Computed values

According to MS2, ulexite (NaCaB5O6(OH)6·5H2O) has an isotropic shear modulus of 16.9 GPa, a Young's modulus (isotropic average) of 43.7 GPa, an isotropic Poisson's ratio of 0.294, a C11 of 72.4 GPa, a C12 of 17.2 GPa and a C13 of 18.5 GPa.

According to r2SCAN, K2Zn(CN)4 (space group Fd-3m, #227) has an isotropic shear modulus of 4.27 GPa, a Young's modulus (isotropic average) of 11.9 GPa, an isotropic Poisson's ratio of 0.392, a C11 of 26.1 GPa, a C12 of 14.5 GPa and a C13 of 14.5 GPa.

According to vdW-DF2, rock-salt CsH (space group Fm-3m) has an isotropic shear modulus of 7.12 GPa, a Young's modulus (isotropic average) of 17.4 GPa, an isotropic Poisson's ratio of 0.223, a C11 of 25.1 GPa, a C12 of 3.2 GPa and a C13 of 3.2 GPa.

At the optB88-vdW level, 2H-ZnS shows an isotropic shear modulus of 32.0 GPa, a Young's modulus (isotropic average) of 83.5 GPa, an isotropic Poisson's ratio of 0.304, a C11 of 117 GPa, a C12 of 54.4 GPa and a C13 of 39.9 GPa. Measurements on ZnS (P63mc) find a shear modulus of 33.3 GPa (single crystal), a Young's modulus of 87.3 GPa (single crystal), a Poisson's ratio of 0.31 (single crystal), a C11 of 131.2 GPa, a C12 of 66.3 GPa and a C13 of 50.9 GPa.

According to r2SCAN+rVV10, body-centered cubic Mo has an isotropic shear modulus of 130 GPa, a Young's modulus (isotropic average) of 338 GPa, an isotropic Poisson's ratio of 0.298, a C11 of 505 GPa, a C12 of 167 GPa and a C13 of 167 GPa. In experiments on it, the shear modulus is 125.6 GPa, the Young's modulus is 331 GPa (298 K), the Poisson's ratio is 0.307, the C11 is 460 GPa (single crystal, 293 K, ultrasonic) and the C12 is 163 GPa (body-centered cubic, quoted earlier experiment).

According to revTPSS, cyanospinel K2Cd(CN)4 has an isotropic shear modulus of 3.44 GPa, a Young's modulus (isotropic average) of 9.51 GPa, an isotropic Poisson's ratio of 0.383, a C11 of 19.1 GPa, a C12 of 10.8 GPa and a C13 of 10.8 GPa.

At the rev-vdW-DF2 level, BaB6 (space group Pm-3m, #221) shows an isotropic shear modulus of 134 GPa, a Young's modulus (isotropic average) of 309 GPa, an isotropic Poisson's ratio of 0.156, a C11 of 393 GPa, a C12 of 28.0 GPa and a C13 of 28.0 GPa. Experimentally, it has a Young's modulus of 385 GPa (CaB6 type).

According to r2SCANh, γ′-Ni3Al has an isotropic shear modulus of 103 GPa, a Young's modulus (isotropic average) of 263 GPa, an isotropic Poisson's ratio of 0.281, a C11 of 272 GPa, a C12 of 163 GPa and a C13 of 163 GPa. When it is measured, the shear modulus is 77.3 GPa (L1_2), the Young's modulus is 203.1 GPa (cubic L12, ceramic, 300 K), the Poisson's ratio is 0.305 (polycrystal, 298 K), the C11 is 224 GPa (single crystal) and the C12 is 149 GPa.

According to rVV10, cubic BAs (space group F-43m, #216) has an isotropic shear modulus of 123 GPa, a Young's modulus (isotropic average) of 278 GPa, an isotropic Poisson's ratio of 0.133, a C11 of 259 GPa, a C12 of 60.1 GPa and a C13 of 60.1 GPa. Experiment gives it a shear modulus of 128 GPa (zincblende, single crystal, averaged), a Young's modulus of 388 GPa (cubic, single crystal), a Poisson's ratio of 0.22 (cubic), a C11 of 291 GPa (single crystal, 295 K, picosecond interferometry) and a C12 of 79.5 GPa (zinc blende, single crystal, from C11 and literature bulk modulus).

At the optB86b-vdW level, cubic perovskite KZnF3 shows an isotropic shear modulus of 37.2 GPa, a Young's modulus (isotropic average) of 96.3 GPa, an isotropic Poisson's ratio of 0.295, a C11 of 134 GPa, a C12 of 50.1 GPa and a C13 of 50.1 GPa. In the lab, it shows a shear modulus of 39.2 GPa (Voigt average of measured elastic constants), a Poisson's ratio of 0.289 (cubic perovskite, 295 K, Hill average of measured single-crystal elastic constants, ultrasonic pulse), a C11 of 134.5 GPa and a C12 of 52.7 GPa.

According to B3LYP, karrooite (MgTi2O5) (space group Cmcm, #63) has an isotropic shear modulus of 79.4 GPa, a Young's modulus (isotropic average) of 207 GPa, an isotropic Poisson's ratio of 0.301, a C11 of 322 GPa, a C12 of 152 GPa and a C13 of 111 GPa. As measured, MgTi2O5 (Cmcm) has a Young's modulus of 250 GPa (298 K).

At the r2SCAN+D3 level, ReB4 (space group P63/mmc) shows an isotropic shear modulus of 247 GPa, a Young's modulus (isotropic average) of 593 GPa, an isotropic Poisson's ratio of 0.199, a C11 of 613 GPa, a C12 of 126 GPa and a C13 of 120 GPa.